{"compound": "Pb₂GeTeSe₂", "space_group": "P3m1", "method": "r²SCAN+rVV10", "magnetic moment per atom [μB/atom]": 0.00}
{"compound": "CuZnSi2O6", "space_group": "C2/c", "method": "DFT (r2SCAN)", "magnetic moment per atom [μB/atom]": 0.00}
{"compound": "MgTiPt₂", "space_group": "P4/mmm", "method": "DFT (PBEsol)", "magnetic moment per atom [μB/atom]": 0.07}
{"compound": "TiFe₄Zn", "space_group": "F-43m", "system": "+1.6% biaxial strain in the (110) plane, other dimensions held", "method": "DFT (PBEsol)", "remark": "doubtful", "magnetic moment per atom [μB/atom]": 0.96}
{"compound": "UAsSe", "space_group": "I4/mmm", "method": "DFT (PBEsol)", "magnetic moment per atom [μB/atom]": 0.70, "experimental value": "UAsSe (P4/nmm): saturation moment per atom 0.43 μB (4.2 K, spontaneous moment from easy-axis magnetisation)"}
{"compound": "3R-copper indium oxide", "method": "r²SCAN+U+rVV10", "magnetic moment per atom [μB/atom]": 0.00}
{"compound": "Ca3Pd2Bi3", "space_group": "Cmcm", "method": "DFT (r2SCAN)", "magnetic moment per atom [μB/atom]": 0.00}
{"compound": "Co₆IrPt", "space_group": "P-6m2", "method": "DFT (r2SCAN)", "magnetic moment per atom [μB/atom]": 1.56}
{"compound": "SrAgAuGe", "space_group": "Imm2", "method": "DFT (r2SCAN)", "magnetic moment per atom [μB/atom]": 0.00}
{"compound": "Li₃BiTe", "space_group": "I4/mmm", "method": "r²SCAN+rVV10", "magnetic moment per atom [μB/atom]": 0.00}
{"compound": "Ti₃Cr₃Ge₂Si", "space_group": "P-62m", "method": "DFT (r2SCAN)", "magnetic moment per atom [μB/atom]": 0.54}
{"compound": "Sr₂RuIrO₆", "space_group": "R-3", "method": "DFT (r2SCAN)", "magnetic moment per atom [μB/atom]": 0.30}
{"compound": "V₂STe₃", "space_group": "P-3m1", "method": "DFT (r2SCAN)", "magnetic moment per atom [μB/atom]": 0.33}
{"compound": "PtPdNi₄", "space_group": "F-43m", "method": "WC", "remark": "doubtful", "magnetic moment per atom [μB/atom]": 0.50}
{"compound": "Ni₂CoTe₂", "space_group": "Ibam", "method": "DFT (r2SCAN)", "magnetic moment per atom [μB/atom]": 0.00}
{"compound": "LiEuLuS3", "space_group": "C2/m", "method": "DFT (r2SCAN)", "magnetic moment per atom [μB/atom]": 0.00}
{"compound": "Ti8CoGa2", "space_group": "Immm", "method": "DFT (r2SCAN)", "magnetic moment per atom [μB/atom]": 0.00}
{"compound": "CsNaV₂Cl₈", "space_group": "R-3", "method": "r²SCAN+U+rVV10", "magnetic moment per atom [μB/atom]": 0.33}
{"compound": "Fr₂NbBr₅Cl", "space_group": "I4mm", "method": "r²SCAN+rVV10", "magnetic moment per atom [μB/atom]": 0.00}
{"compound": "LiGaSe₂ (lithium gallium diselenide)", "space_group": "Pna2₁", "method": "DFT (r2SCAN)", "magnetic moment per atom [μB/atom]": 0.00}
{"compound": "Ca₄Mn₃Zn", "space_group": "Pmm2", "system": "at 4.5 GPa", "method": "DFT (PBEsol)", "magnetic moment per atom [μB/atom]": 1.23}
{"compound": "Li₂Mg(CO₃)₂·2H₂O", "space_group": "P2₁/c", "method": "r²SCAN+rVV10", "magnetic moment per atom [μB/atom]": 0.00}
{"compound": "HfTiFe₄", "space_group": "P-3m1", "method": "DFT (r2SCAN)", "magnetic moment per atom [μB/atom]": 1.18}
{"compound": "Mg₂CdTeSe₂", "space_group": "Cmc2₁", "method": "HSEsol", "magnetic moment per atom [μB/atom]": 0.00}
{"compound": "Ba3Mn2TiO9", "space_group": "P63/mmc", "method": "r²SCAN+U", "magnetic moment per atom [μB/atom]": 0.00}
{"compound": "MnNi₇", "space_group": "Fm-3m", "system": "-2.25% biaxial strain in the (001) plane, other dimensions held", "method": "DFT-LDA", "magnetic moment per atom [μB/atom]": 0.88}
{"compound": "NaPrTe2", "space_group": "Fd-3m", "method": "r²SCAN+rVV10", "remark": "4f moments left out", "magnetic moment per atom [μB/atom]": 0.00}
{"compound": "Ru₃Co₃Ni", "space_group": "I4mm", "system": "-3% biaxial strain in the (001) plane", "method": "DFT (PBEsol)", "magnetic moment per atom [μB/atom]": 0.46}
{"compound": "TlCoHfS3", "space_group": "P21/m", "method": "DFT (r2SCAN)", "magnetic moment per atom [μB/atom]": 0.00}
{"compound": "ThTaN3", "space_group": "Pm-3m", "method": "r²SCAN+rVV10", "magnetic moment per atom [μB/atom]": 0.00}
{"compound": "HfCrRuAl", "space_group": "F-43m", "system": "+0.8% biaxial strain in the (111) plane", "method": "r²SCAN+SOC", "magnetic moment per atom [μB/atom]": 0.75}
{"compound": "Y₃Ag₄MnS₈", "space_group": "C2/m", "method": "DFT (r2SCAN)", "magnetic moment per atom [μB/atom]": 0.25}